First-principles data

r²SCAN run on NbIrNiAl (F-43m) finished: mean atomic volume = 14 Å³/atom
r2SCAN+rVV10 run on LaMgInTe3 (Cmcm) finished: magnitude of CQ(Mg) = 3.93 MHz, Mg NQR frequency ν_NQR (highest line) = 1.18 MHz, indium electric field gradient (Vzz) = -2.57 ×10²¹ V/m², In quadrupolar asymmetry parameter ηQ = 0.14, magnitude of CQ(In) = 47.9 MHz, In NQR frequency ν_NQR (highest line) = 7.98 MHz
r2SCAN+rVV10 run on Bi₄ZrSc₃ (Cmmm) finished: total DOS at the Fermi energy calculated with SOC = 0.42 per eV per atom
r²SCAN run on W₈Ta (I4/mmm) finished: reflectance at 450 nm = 51 %, reflectance at 550 nm = 54 %, reflectance at 633 nm = 57 %, reflectance at 650 nm = 57 %
r2SCAN with HSE06 band edges run on BaSi6ON8 (Imm2), Si vacancy, site 4d at 0 0.34 0.46, in the growth that favours it most finished: ΔEf(q = +4) with the Fermi energy at the VBM = 6.09 eV, ΔEf(q = +3) with the Fermi energy at the VBM = 6.35 eV, ΔEf(q = +2) with the Fermi energy at the VBM = 6.66 eV, ΔEf(q = +1) with the Fermi energy at the VBM = 8.33 eV, ΔEf(q = -3) with the Fermi energy at the VBM = 15.23 eV, ΔEf(q = -4) with the Fermi energy at the VBM = 18.14 eV
r²SCAN run on Cu₂GdCsP₂ (P3̄m1) finished: m(Gd) = 7.03 Bohr magnetons, m(P) = -0.03 Bohr magnetons
r²SCAN run on L12 Rh₃Zr (remark: metallic, and in good metals electrons carry most of the heat) finished: Wiedemann–Franz electronic thermal conductivity at 300 K = 62 W/m·K, B/G ratio = 1.91, speed of sound (longitudinal) = 5.98 km s⁻¹, transverse sound velocity = 3.32 km s⁻¹, mean sound speed = 3.70 km s⁻¹, Debye temperature θD = 444 K, amorphous limit of the lattice thermal conductivity = 1.1 W/m·K; vs expt.: Debye temperature 436 K (calorimetric)
r2SCAN+rVV10 run on Sn(110) (I4₁/amd)/ThSe(100) (Fm3̄m) junction finished: work of separation = 1.33 J/m^2, shortest interatomic distance across the interface = 3.24 angstrom, contact potential = 1.87 eV
AK13 run on AlScAgLiSe₄ (Aem2) (remark: doubtful) finished: harmonic mean of the directional hole effective masses = 1.127 m_0
PBEsol run on NiGa2O4 (Imma), N substituting for O (next to 3 Ga and 1 Ni), 1 in 16 (remark: not the ground state) finished: net magnetic moment of the simulation cell (spin only) = 7 Bohr magnetons, max. atomic spin moment ms = 1.555 Bohr magnetons
r²SCAN run on Au2RuMoO6 (P3) finished: mean atomic volume = 14 Å³/atom
r²SCAN run on Co₁₂Fe₄Y₄B₃C (P6̄m2) finished: carbon electric field gradient (Vzz) = -0.03 ×10²¹ V/m²
HSE06 run on rutile FeF₂ finished: compression modulus = 104 GPa; vs expt.: bulk modulus 100 GPa
r²SCAN run on In₂Ca (Imma) finished: plasma energy ħω_p = 3.74 eV, root mean square (RMS) electron velocity on the Fermi surface = 6.56 ×10⁵ m/s, figure of merit ρ0λ = 24.4 ×10⁻¹⁶ Ω m², minimum plasma energy ħω_p = 3.00 eV, largest intraband plasma frequency = 4.13 eV, ρ0λ along the best axis = 20.3 ×10⁻¹⁶ Ω m²
r2SCAN + spin-orbit coupling run on ordered Cd₀.₇₅Zn₀.₂₅Te (I4̄2m) finished: intrinsic carrier concentration ni at T = 600 K = 3.3e+14 cm⁻³, intrinsic carrier concentration ni at T = 900 K = 2.2e+16 cm⁻³
r2SCAN shifted to the HSE06 gap run on U₂K₅O₄F₉ (C2/c) finished: refractive index for 589 nm light polarised at an angle of 21° to the a-axis = 1.52, refractive index at 589 nm at 33° to the c axis = 1.55, index of refraction along b at a wavelength of 589 nm = 1.63; vs expt.: U2K5O4F9 (phase not stated): refractive index 1.479 (at 589 nm, least principal value)